{"compound": "Ba2TiTaS6", "space_group": "No. 164", "system": "element: Ti", "method": "PBEsol+U+V", "average linear-response Hubbard U [eV]": 5.67, "average intersite interaction V with the ligands from linear-response theory [eV]": 0.62}
{"compound": "Cs2BiReO6", "space_group": "No. 160", "method": "r²SCAN", "crystallographic density Dx [g/cm3]": 5.69, "energy relative to the most stable decomposition products [meV per atom]": 138, "cohesive energy (E_coh) [eV per atom]": 4.51}
{"compound": "KMnO2", "space_group": "No. 12", "system": "transition: Néel", "method": "r²SCAN+U+rVV10 fit to orders", "θCW (fit to energies of magnetic configurations) [K]": -200}
{"compound": "AgSbS2", "space_group": "No. 146", "lab value": "AgSbS2 (phase not stated): formation enthalpy -103 kJ/mol (298 K, EMF)", "method": "r²SCAN+rVV10", "enthalpy of formation [eV per atom]": -0.17}
{"compound": "quartz-type AlAsO4", "lab value": "density 3.32 g/cm³ (alarsite)", "method": "r²SCAN", "crystallographic density Dx [g/cm3]": 3.34, "energy relative to the most stable decomposition products [meV per atom]": -91, "cohesive energy (E_coh) [eV per atom]": 5.15}
{"compound": "Mg2HgSSe2", "space_group": "I-4m2", "method": "PET-OMat-S (machine-learned potential)", "remark": "doubtful", "directionally averaged lattice thermal conductivity κL at 300 K [W/m·K]": 1.827, "lattice thermal conductivity κ⊥ (normal to c) at 300 K [W/m·K]": 2.298, "average lattice thermal conductivity of the isotopically pure crystal at 300 K [W/m·K]": 1.865}
{"compound": "Be3Ti5Ta2N9", "space_group": "No. 160", "method": "r²SCAN", "energy relative to the most stable decomposition products [meV per atom]": 32, "DOS at the Fermi level [per eV per atom]": 0.27}
{"compound": "NaTcO(AsO4)", "space_group": "No. 15", "method": "r²SCAN", "crystallographic density Dx [g/cm3]": 4.67, "energy relative to the most stable decomposition products [meV per atom]": -21, "cohesive energy (E_coh) [eV per atom]": 4.72}
{"compound": "Mn3GeS4", "space_group": "No. 221", "method": "r²SCAN", "average volume per atom [Å3/atom]": 17.8}
{"compound": "alpha-CsHF2", "space_group": "No. 140", "method": "r²SCAN", "average volume per atom [Å3/atom]": 18.2}
{"compound": "Li2ZnSi", "space_group": "F-43m", "lab value": "Li2ZnSi (P-3m1): volume 16.06 Å³/atom (diffraction)", "method": "r²SCAN", "average volume per atom [Å3/atom]": 13.5}
{"compound": "Sc3Ni3GaSi2", "space_group": "No. 189", "method": "r²SCAN", "enthalpy of formation [eV per atom]": -0.77}